Simulation summary

| Crystal | Symmetry | System | Method | Remark | Result | expt. |
|---|---|---|---|---|---|---|
| La-Rh-Zn compound LaRh2Zn2 | No. 139 | - | r²SCAN | - | ΔE_f -0.59 eV/atom | - |
| Sr-Pd-In compound SrPd3In2 | No. 191 | - | r²SCAN | - | wavelength of the dip in R(λ) 400 nm; reflectance at the dip 37 % | - |
| BaBe2B2O6 | No. 70 | at a temperature of 300 K | r²SCAN | - | third- to second-order force ratio F_3/F_2 in percent at classical thermal displacements 13; percentage share of four-phonon interactions in the scattering of heat-conducting phonons 15; percent of lattice heat conduction due to interband phonon tunneling 13 | - |
| barium vanadium nitride BaVN2 | No. 64 | (021)-oriented surface, top layer Ba, then N, from the bulk band edges | HSE06 | - | surface EA 1.52 eV | - |
| SrNbO3(101)/uranium trioxide (100), coincidence cell 3 | - | - | r²SCAN+rVV10 with HSE06 band edges | this method failed a lab check: a barrier's change between two metals on one substrate | n-type barrier height 0.343 eV; p-type barrier height 1.99 eV | - |
| calcium yttrium oxide CaY2O | No. 166 | (11-20)-oriented surface | r²SCAN | - | surface energy γ 0.72 J m⁻² | - |
| Bi2Cu2O2TeS | P4mm | - | r²SCAN shifted to the HSE06 gap | - | ordinary index n_o at 589 nm (E ⊥ c) 4.63; refractive index n in the crystallographic c direction at λ = 589 nm 4.41 | - |
| 6R-TaSe2 | No. 160 | (0001)-oriented surface, top layer Se, then Ta, Se and Se | r²SCAN+rVV10 | - | E_vac − E_F 5.48 eV | TaSe2 (P63/mmc): work function 5.5 eV (film, 4 layers, in-situ ultraviolet photoemission) |
| MnNpO4 | Cmmm | - | HSE06 | - | max. abs. magnetic moment per Mn atom (within atomic spheres) 4.06 μ_B; max. abs. magnetic moment per Np atom (within atomic spheres) 1.20 μ_B | - |
| KAsO3 | No. 2 | - | r²SCAN with the gap of HSE06, with independent particles | - | film extinction coefficient at 365 nm 0.00; n_film(365 nm) 1.65 | - |
| hexagonal Ge2Sb2Te5 | - | - | r²SCAN with spin–orbit coupling | The undoped crystal's own electrons and holes change the coefficient by 10 μV/K or more up to 10¹⁹ per cm³ at 300 K, up to 10²⁰ at 600 K and up to 10²⁰ at 900 K, and the second set's often at heavier doping and lower temperature too. Those values, of which some even have their sign reversed, hang on the gap, and on giving electrons and holes the same relaxation time. r2SCAN usually makes a gap too narrow. HSE06 gives these bands a gap of 0.09 eV | Seebeck coefficient S_a of the undoped material at room temperature 61 uV/K; Seebeck coefficient S_a of the undoped material at 600 K 18 uV/K; Seebeck coefficient S_a of the undoped material at 900 K -5 uV/K; S_c (undoped, 300 K) 66 uV/K; S_c (undoped, 600 K) 15 uV/K; S_c (undoped, 900 K) -3 uV/K | - |
| Sc2Ba2Ge2O | No. 139 | - | r²SCAN+rVV10 | - | CIE 1976 lightness 68; colour parameter a* -4; b* coordinate in CIELAB colour space 2; colour coordinate C* (CIELAB) 4 | - |
| AgCaSeCl | No. 166 | +1.5% biaxial strain parallel to (0001) | r²SCAN+D3(BJ) | - | E_strain 2.118 meV atom⁻¹; mean biaxial stress (tension positive) 0.898 GPa | - |
| Nb-Ga compound NbGa | No. 63 | - | HSE06 | - | K_0 170 GPa | - |
| Ga3Cu3Te4Se2 | No. 5 | - | r²SCAN+rVV10 | - | κ_L along the highest-κ direction at room temperature (r2SCAN, BTE) 7.58 W m⁻¹ K⁻¹ | - |
| Sc-Ru-Pt compound Sc6Ru5Pt | No. 65 | - | r²SCAN | - | resistivity × MFP, worst axis 9.69 ×10⁻¹⁶ Ω m² | - |
| calcium manganese oxide Ca6MnO8 | No. 225 | - | r²SCAN with spin–orbit coupling | - | MAE/V -0.0052 MJ/m³; MAE -0.0068 meV per magnetic atom | - |
| AlAsO3 | No. 62 | - | r²SCAN | - | ΔE_f -2.05 eV/atom | - |
| Ba-Pd-Cu-Sn compound Ba2Pd4CuSn3 | No. 115 | - | r²SCAN | - | atomic volume 23.5 Å³/atom | - |
| Fe-Co-Ni compound FeCo4Ni7 | No. 2 | - | r²SCAN | - | average energy of a set of vacancies 1.66 eV | - |
| titanium carbide (100)/scandium vanadate (110) | - | - | r²SCAN+rVV10 | this method failed a lab check: work of separation | ideal work of separation 1.19 J m⁻² | - |
| D019 Ir3Mo | - | at a temperature of 600 K | r²SCAN | - | median mean free path Λ of thermal energy carriers 15 nm; median speed of heat-carrying phonons 2.2 km s⁻¹; median relaxation time τ of the heat carriers 7.5 ps | - |
| yttrium platinum germanide YPt2Ge2 | No. 139 | - | OFR2 | - | atomic volume 18.2 Å³/atom | - |
| wurtzstannite HgCu2GeS4 | - | +0.75% biaxial strain parallel to (010) | HSE06 | - | theoretical direct gap E_g,dir 1.252 eV; E_strain 0.811 meV atom⁻¹; mean biaxial stress (tension positive) 0.922 GPa | unstrained HgCu2GeS4 (high-temperature orthorhombic, Pmn21): band gap 1.6 eV |
| bismuth nickel selenide BiNiSe | No. 31 | - | r²SCAN | - | ΔE_f -0.25 eV/atom | - |
| Mg-Al compound MgAl | No. 123 | - | r²SCAN | - | ρ 2.258 g cm⁻³; average distance from each atom to its closest neighbor 2.972 Å; unit-cell parameter a 2.972 Å; cell length c 4.271 Å; ⟨d_NN⟩ (Mg site, 12-fold coordination) 2.988 Å | - |
| In7N3Sb4 | R3 | - | PBEsol | - | atomic volume 24.2 Å³/atom | - |
| FeSi-type OsSi | - | (111)-oriented surface, top layer a half layer of Os, then 3 Si, from the bulk band edges | HSE06 | - | surface EA 3.74 eV | - |
| Mg3ZnSeSTe2 | Pmm2 | 1 + 1 superlattice | LDA | - | CBM effective mass 0.17 mₑ | - |
| CsAuS3 | C2/c | - | r²SCAN+rVV10 | - | electron DOS mass m_de 1.1 mₑ; effective density of states at the conduction band edge at room temperature 3e+19 cm⁻³; energy distance from the lowest conduction band to the next 0.09 eV; effective mass of a hole (m*_h) 2.3 mₑ; m*_DOS,h 8.3 mₑ; hole effective density of states (Nv) at room temperature 6e+20 cm⁻³ | - |
| ScCdAsSe | No. 160 | - | LDA | - | CBM effective mass 0.19 mₑ | - |
| Cs-Ba-Ca compound CsBa3Ca4 | No. 123 | - | r²SCAN | - | ρ 2.47 g cm⁻³; E_coh 1.84 eV/atom; density of states at the Fermi level 0.78 per eV per atom | - |